Within rev-vdW-DF2, 1T-Nb2CS2 is found to have an average volume per atom of 15.9 Å³/atom. Measurements on Nb2CS2 (P-3m1) find a volume of 15.82 Å³/atom (diffraction).